Within r²SCAN, Na2GdIO6 (P21/c) is found to have a heat of formation of -1.80 eV atom⁻¹. Y₂ThSi₄ (Immm) was studied in r²SCAN, where its heat of formation equals -0.80 eV atom⁻¹. Sc₄Au₃Ge (R3̄m) was studied in HSE06 (remark: doubtful: it includes the strain energy of another functional's geometry), where its heat of formation equals -0.83 eV atom⁻¹. CsInVBr₆ (P312) was studied in r2SCAN+U+rVV10, where its heat of formation equals -1.30 eV atom⁻¹. Within r2SCAN+rVV10, C₂₀H₂₂Mo₂N₂O₈ (P1̄) is found to have a heat of formation of -0.40 eV atom⁻¹. Eu₂Pt (Fm3̄m) was studied in SevenNet-l3i5 (machine-learned potential), where its heat of formation equals -0.82 eV atom⁻¹. LiAgNpCl₆ (P3̄1c) was studied in r2SCAN+U, where its heat of formation equals -1.77 eV atom⁻¹. Within WC, SrTe3 (P-421m) (remark: doubtful: it includes the strain energy of another functional's geometry) is found to have a heat of formation of -0.84 eV atom⁻¹. Within HSE06, Pb₁₆HgZr₁₅O₄₈ (P1) is found to have a heat of formation of -2.38 eV atom⁻¹. La₂RhPt₃Sb₄ (P4̄m2) was studied in r²SCAN, where its heat of formation equals -0.96 eV atom⁻¹. Ca₂MgCu₂ (C2/c) was studied in r²SCAN, where its heat of formation equals -0.10 eV atom⁻¹. Tl₂Ag₂ZrSe₄ (C2/m) was studied in r2SCAN+rVV10, where its heat of formation equals -0.73 eV atom⁻¹. Experiment gives Sr3P2 (phase not stated) a formation enthalpy of -152 kcal/mol (298 K). tristrontium diphosphide (P3̄m1) was studied in r2SCAN+rVV10, where its heat of formation equals -1.26 eV atom⁻¹. Within r²SCAN, Cu₂AuGe (Cmmm) is found to have a heat of formation of 0.00 eV atom⁻¹. YFe₆Si₆ (P6/mmm) was studied in r²SCAN, where its heat of formation equals -0.35 eV atom⁻¹. K3Li2CuF8 (P-3m1) was studied in r²SCAN, where its heat of formation equals -2.68 eV atom⁻¹. Within r²SCAN, a disordered solid solution of ZnO₀.₉₆₉S₀.₀₃₁ (F4̄3m) is found to have a heat of formation of -1.60 eV atom⁻¹. Within r2SCAN+rVV10, Hf₆Co₄Si₃Ge₃ (Amm2) (remark: doubtful: it includes the strain energy of another functional's geometry) is found to have a heat of formation of -0.74 eV atom⁻¹. LaInOSe₂ (Aem2) was studied in PBEsol+D3(BJ), where its heat of formation equals -1.90 eV atom⁻¹. CuAgSn (R-3m) was studied in r²SCAN, where its heat of formation equals 0.10 eV atom⁻¹. CoNiPd₄Si₃ (Amm2) was studied in GGA-PBEsol, where its heat of formation equals -0.61 eV atom⁻¹. WCo₂ (P6₃/mmc) was studied in r²SCAN, where its heat of formation equals 0.08 eV atom⁻¹. CaBe₃O₄ (P6̄2c) was studied in r²SCAN, where its heat of formation equals -2.96 eV atom⁻¹. Mg3FeSi4O12 (Pm) was studied in r2SCAN+U, where its heat of formation equals -2.78 eV atom⁻¹. Within r2SCAN+rVV10, alpha-Hf(HPO₄)₂·H₂O is found to have a heat of formation of -2.23 eV atom⁻¹. Within r²SCAN, Au₁₀Zn₆Ga (P3̄1m) is found to have a heat of formation of -0.16 eV atom⁻¹. In experiments on KFeO2 (Pbca), the formation enthalpy is -691 kJ/mol (298 K, thermochemical tables). Within r2SCAN+U, KFeO2 (Pbca) is found to have a heat of formation of -1.80 eV atom⁻¹. LaPdIn₂ (Cmcm) was studied in LDA (remark: doubtful: it includes the strain energy of another functional's geometry), where its heat of formation equals -0.70 eV atom⁻¹. Within HSE06+D3(BJ), As₄SOSe₄ (Cm) is found to have a heat of formation of -0.21 eV atom⁻¹. Within LDA, NaLiHgTe2 (I-4m2) is found to have a heat of formation of -0.61 eV atom⁻¹. Within r²SCAN, Rb₃LiPu₂O₆ (C2/m) is found to have a heat of formation of -2.52 eV atom⁻¹. Cd₂GeSiAs₂P₂ (C2) was studied in r²SCAN, where its heat of formation equals -0.20 eV atom⁻¹.